DFT results

formula, space group, system, method, cell volume per atom [Å^3/atom], experiment
Cs₃AgH₄, Imm2, -, PET-OMat-S (machine-learned potential), 26.6, -
C20H28Ag2N4O10S2, P-1, -, r2SCAN+rVV10, 9.5, -
V₂In, I4/mmm, -, PBEsol, 15.5, -
MgHfIrGa, F4̄3m, -, HSE06, 16.7, -
Cr₅Ga₂C₃, R3̄m, -, PET-OMat-S (machine-learned potential), 10.7, -
Ba3TiO5, I4/mcm, -, r²SCAN, 17.6, -
Cs2KPb2Cl8, P-1, -, PBEsol, 44.8, -
V3ZnC2, P63/mmc, -, r²SCAN, 10.9, -
MnFe₂Al₃, Cmmm, P = 8 GPa, WC, 11.5, -
LaPdPtGe₂, F222, I4̄m2 ordering, r²SCAN, 19.5, -
Pd₄PtCu₃, Pmma, -, r²SCAN, 13.8, -
Ag₂GeS₃, Pnnm, -, r2SCAN+rVV10, 21.6, Ag2GeS3 (Cmc21): volume 22.06 Å³/atom (diffraction)
Ba₅Sr₂In₅, R3̄m, -, r²SCAN, 40.8, -
Sc2CoRu, Fm-3m, -, r²SCAN, 16.0, -
InGa3As3Bi, Cm, -, PBEsol, 26.1, -
YLuN₂, P3̄m1, -, r²SCAN, 14.0, -
ZrNbF₆, Fm3̄m, -, PBEsol, 17.6, -
Ta₃PdNi₂, P4/mmm, -, r²SCAN, 14.7, -
Zr₂IrAu₃, Amm2, -, r²SCAN, 18.2, -
RuCu, P4/nmm, -, PET-OMAD-S (machine-learned potential), 12.5, -
Li4Cd2Sn, R-3m, -, r²SCAN, 18.5, -
Rh₂FeGa, P4/mmm, -, r²SCAN, 13.3, -
MgCdO₂, Pmmn, -, optB88-vdW, 11.6, -
K₂RbBiF₆, R3, "biaxial ε_∥ = +3%, (112̄0) plane", LDA, 19.8, -